Simulation summary

1. NaPt6Zn5 [I4/mmm, no. 139]: r2SCAN shear modulus of elasticity 59 GPa, Young's modulus 158 GPa
2. SrMg2N2 [P-3m1, no. 164]: r2SCAN+rVV10 largest principal effective mass of holes 1.27 mₑ, splitting between the top two valence bands at the VBM 0.02 eV, closest approach in energy of the next band to the lowest conduction band in the vicinity of the CBM 2.13 eV, minimum splitting between the top two valence bands near the VBM 0.00 eV, magnitude of the exchange splitting of the conduction band edge 0.00 eV, absolute VBM offset between spin channels 0.00 eV
3. AgAuBr4 [C2/c, no. 15]: HSE06 calculated Eg (direct) 1.61 eV
4. antifluorite Na2S [Fm-3m], +2% biaxial strain in the (001) plane, other dimensions held: GW (G₀W₀@PBEsol) calculated minimum direct band gap 4.044 eV
5. VMnOsGe [F-43m, no. 216]: r2SCAN magnetic moment per atom 0.00 μB per atom
6. MgAgAs-type LuNiSb: LDA atomic volume 19.0 Å³ per atom; vs lab value: volume 20.04 Å³/atom (diffraction)
7. MoReS4 [Cm], sheet, 2 layers: optB88-vdW cleaving energy 0.49 J/m2
8. GdReO4I2 [I-4m2, no. 119]: r2SCAN atomic volume 25.1 Å³ per atom
9. Ca5MgTi6O18 [P3]: r2SCAN r2SCAN-calculated ε_inf 5.10
10. gahnite (zinc aluminate): PBEsol lowest Γ-point phonon frequency excluding acoustic modes (imaginary reported as negative) 187.9 1/cm, isotropic average of the lattice thermal conductivity tensor at 300 K 28.36 W/m·K, average κL at 300 K (isotopically pure) 29.13 W/m·K; vs lab value: thermal conductivity 27.3 W/(m K) (ceramic, 97.0% dense, xenon flash)
11. NaMnCl4 [P2_1/c, no. 14]: r2SCAN+U magnetic moment per atom 0.67 μB per atom
12. thallium cobalt trichloride [P6_3/mmc, no. 194]: r2SCAN+rVV10 calculated electronic band gap 0.55 eV
13. rutile tin dioxide [P4_2/mnm, no. 136], under biaxial strain of +2.25% in the (001) plane: PBEsol harmonic mean of the directional hole effective masses 1.446 mₑ, G_VRH 84.74 GPa, polycrystalline Young's modulus (Hill) 216.1 GPa, elastic modulus C11 194.7 GPa, elastic modulus C12 119.7 GPa; vs lab value: unstrained SnO2 (P42/mnm): shear modulus 101.7 GPa, Young's modulus 263 GPa (298 K), C11 261.7 GPa (single crystal); unstrained SnO2 (cassiterite (rutile structure), P42/mnm): C12 177.2 GPa (298 K)
14. NiCu [C2/m, no. 12], (110) facet, 7.1 Å slab: PBEsol average distance from each atom to its closest neighbor 2.379 Å, distance between the top and bottom atomic planes of the slab 6.163 Å, shortest interatomic distance d_min 2.322 Å
15. BaMg2Bi2 [P-3m1, no. 164]: r2SCAN+rVV10 mass density 5.93 g/cm^3, cohesive energy per atom 2.98 eV per atom; vs lab value: density 5.95 g/cm³ (Al2CaSi2 type, X-ray density)
16. ThPdIn [P-62m]: r2SCAN, from the Fermi surface directionally averaged Drude plasma energy 2.76 eV
17. TiAu2 [Immm, no. 71]: r2SCAN bulk modulus K 164 GPa
18. vanadium pentoxide [C2/c, no. 15]: a learned potential, harmonic, on a structure that the potential relaxed and DFT didn't lowest Γ-point optical phonon frequency from a machine-learned potential (negative if imaginary) -193 1/cm, highest Γ-point phonon frequency without LO-TO splitting (machine-learning potential) 950 1/cm, lowest vibrational wavenumber among modes that double the unit cell (machine-learned force field, negative when imaginary) -122 1/cm, largest imaginary phonon frequency from a machine-learning potential (given as negative, 0 if none) -193 1/cm, highest phonon frequency from a machine-learned interatomic potential 981 1/cm; vs lab value: V2O5 (Pmmn): highest zone-centre phonon 992 cm⁻¹ (Raman spectroscopy)
19. A15 Mo3Al [Pm-3n, no. 223], same cell size and shape as Mo3Ga: BLYP electronic DOS in a window of about ±0.2 eV centered on the Fermi energy 0.494 states/eV per atom
20. MgTi3B8 [P6/mmm, no. 191]: PET-OMAD-S (machine-learned potential) bulk modulus K 204 GPa
21. CdGeP2S6 [R3, no. 146]: evGW0 calculated electronic band gap 3.11 eV
22. Li2Ag3 [R-3m, no. 166]: phonons alone in r2SCAN, at 300 K electronic mean free path ℓ at T = 300 K 18.8 nm
23. NbO [Pm-3m], element: Li: r2SCAN average lithium insertion voltage 0.17 V
24. NaScF4 [I41/amd]: r2SCAN atomic volume 11.4 Å³ per atom; vs lab value: NaScF4 (P31): volume 12.50 Å³/atom (293 K, diffraction)